Simulation summary

* Ca4AsNTe in Cmcm, No. 63: r²SCAN+rVV10 average Bader volume per Ca atom 14.2 Å3, average Bader volume per As atom 47.0 Å3, average Bader volume per N atom 18.4 Å3, average Bader volume per Te atom 48.2 Å3
* SrRu2O6 in P-31m, No. 162: r²SCAN, with HSE06's ε∞ static dielectric constant κ 18
* ScAsTe in Pnma, No. 62: HSE06 largest eigenvalue of the κl tensor at 300 K (HSE06 + BTE) 6.47 W m-1 K-1
* benitoite-type KMgP3O9, oxygen vacancy, site 12l at 0.07 0.41 0.12, in the growth that favours it most: r²SCAN with HSE06 band edges (remark: further charges may be stable) charge-state +2 formation energy (EF at the VB maximum) -1.95 eV, charge-state +1 formation energy (EF at the VB maximum) -0.60 eV, charge-state 0 formation energy (EF at the VB maximum) 1.11 eV
* BaGeAs2 in I-42d, No. 122: r²SCAN and r²SCAN+rVV10 ε∞ 11.0, ionic dielectric constant 7.20, index of refraction 3.32, n_max − n_min 0.300, sub-bandgap reflectance 0.288, electronic contribution to the polarizability 20.5 Å³ per formula unit
* Sr2CoReO6 in R-3, No. 148: r²SCAN+U crystal density 6.94 g cm⁻³
* LiScRh4Ga2 in R-3m, No. 166: r2SCAN crystal density 9.05 g cm⁻³, signed distance to the hull of all other phases (positive above) 9 meV/atom, atomization energy per atom 4.94 eV atom⁻¹, DOS(EF) 0.36 per eV per atom
* La3MgSn12 in P4/mmm, No. 123: r2SCAN real part of the dielectric constant at a wavelength of 633 nm -22, absorptive part ε2 of the complex permittivity for 633 nm light 21
* MnAl2O4 spinel in Fd-3m: r²SCANh stiffness matrix element C33 283 GPa, stiffness matrix element C44 112 GPa, stiffness matrix element C66 112 GPa; vs expt.: C44 124.9 GPa (single crystal, Brillouin scattering)
* CaZnBi2 in I4/mmm, No. 139: r²SCAN+rVV10 calculated electronic band gap Eg with SOC included 0.00 eV
* CrSnVO6 in P4_2nm, No. 102, at 300 K: r²SCAN+U phonon thermal conductivity (κph) 8.2 W m-1 K-1, phonon thermal conductivity of the isotopically pure crystal 8.3 W m-1 K-1, κL at 100 nm grain size 5.5 W m-1 K-1, phonon thermal diffusivity 2.8 mm²/s, isochoric volumetric heat capacity 2.89 MJ/(m³ K), specific-heat-weighted anharmonic phonon linewidth in percent of frequency 2.4
* MgLiCuSnS4 in I-4, No. 82, +1% biaxial strain in the (001) plane: SevenNet-l3i5 (machine-learned potential) lowest zone-center optical phonon frequency (negative if imaginary) 78.49 1/cm
* SrCu2Au3 in P6/mmm: r2SCAN average interband contribution to Im(ε) in the 800–2500 nm range 23
* HfZrMn4 in P63mc: r2SCAN enthalpy of formation -0.2 eV atom⁻¹
* Ag2ScAlO4 in R-3m, No. 166: mBJ electron effective mass 0.61 m0
* WMoSSe3 in P21/m, at 1 GPa: GFN1-xTB (tight binding) (remark: doubtful: it relaxed to a cell whose proportions differ from the given one's by over 8%) electron effective mass 0.75 m0
* Ba6SbTe2I3 in C2/m, No. 12: r²SCAN+rVV10 elastic constant C11 49.1 GPa, elastic constant C12 15.1 GPa, elastic constant C13 22.1 GPa, elastic constant C22 49.6 GPa, elastic constant C23 22.3 GPa, elastic constant C33 34.8 GPa
* Ba2TaO4 in I4/mmm, +1.6% uniaxial strain along [001], other dimensions held: HSE12s calculated band gap 0.0 eV
* PrLuO3 in Pnma: r²SCAN, of the electrons alone, at long wavelengths n_max − n_min 0.072, index of refraction 2.077
* CrRh2O6 in P4_2/mnm, No. 136: r2SCAN m(Cr) 1.76 Bohr magnetons, m(Rh) -0.41 Bohr magnetons
* Pnma ScAlO3(100) on P-4m2 AlGaAs2(100) [zincblende (110)]: r²SCAN+rVV10 work of separation (WoS) 0.78 J/m^2, d_min (film–substrate) 1.81 Å, interfacial dipole shift -1.26 eV
* VGe2 in Fddd, No. 70: r2SCAN lowest zone-center optical phonon frequency (negative if imaginary) 103.4 1/cm
* In5AlN4Sb2 in P3m1, No. 156: MS1 calculated band gap 0.0 eV
* La3SbN2 in Pmmn, No. 59, at 300 K: r2SCAN single-grain lattice thermal conductivity κl (a axis, 100 nm grain) 3.1 W m-1 K-1, lattice contribution to the thermal conductivity along b within one grain of size 100 nm 2.3 W m-1 K-1, lattice thermal conductivity along the c axis within a single 100 nm grain 2.6 W m-1 K-1
* Mg2Rh2Al (100) in P4/mbm, No. 127, 9.4 Å film: r²SCAN+rVV10 (remark: doubtful: it includes the strain energy of another functional's geometry) E_surf 2.1 J/m^2
* Mg2Mo3O8 in P6_3mc, No. 186: r²SCAN and r²SCAN+U (remark: signs depend on the cell's orientation) electrooptic constant r33 9.92 pm/V, electrooptic constant r51 -3.03 pm/V, electrooptic constant r13 -2.74 pm/V
* Ca2PtZn7 in P-4m2, No. 115: r2SCAN unscreened plasma frequency 5.72 eV, rms Fermi velocity ⟨v_F²⟩^(1/2) 7.42 ×10⁵ m/s, interconnect figure of merit ρλ 12.0 ×10⁻¹⁶ Ω m², smallest intraband plasma frequency 3.64 eV, largest principal plasma frequency 6.52 eV, ρ × λ (best axis) 9.40 ×10⁻¹⁶ Ω m²
* Ca2Sb2O7 in Imma, interstitial Sb, in the growth that favours it most: r²SCAN with HSE06 band edges (remark: further charges may be stable) E_form (EF at midgap) 2.83 eV
* Zr2MoO6 in P-1: r²SCAN+U modulus of elasticity in shear 107 GPa, modulus of elasticity 279 GPa
* CoMoTeO6 in P21212, neutral Mo vacancy, Mo-rich: r²SCAN+U+rVV10 energy of formation 9.3 eV
* GaAl2N3 in P-3m1, No. 164, -1% uniaxial strain along [11-20]: r2SCAN a-axis lattice constant 2.897 Å, c-axis lattice parameter 7.113 Å, crystal density 5.356 g cm⁻³, avg. NN distance rNN 2.027 Å, minimum first-shell distance around Ga 2.077 Å, longest center-to-vertex distance in the Ga coordination polyhedron 2.098 Å
* Y3PtLi2 in P-3m1, No. 164, on the lattice of Y3PtZn2: TASK DOS within ~0.2 eV of EF 0.518 states/eV per atom